| formula | space group | method | result | experiment |
|---|---|---|---|---|
| 1T-NiTe2 | - | PBEsol + SOC | superconducting gap Δ 0.039 meV; λL 46 nm; ξ 2500 nm; phonon-enhanced Sommerfeld coefficient 5.0 mJ/(K² mol of formula units); density of states at the Fermi level for both spins 0.51 per eV per atom; plasma energy ħω_p 5.0 eV | Sommerfeld coefficient 4.59 mJ/(mol K²) (from the low-temperature heat capacity, on a single crystal) |
| F8MoSn2 | P-1, no. 2 | r2SCAN+U+rVV10 | Cv (T = 50 K) 72 J/(mol K); Cv (T = 100 K) 140 J/(mol K); Cv (T = 200 K) 209 J/(mol K); Cv (T = 298 K) 239 J/(mol K); Cv (T = 600 K) 264 J/(mol K); Cv (T = 1000 K) 271 J/(mol K) | - |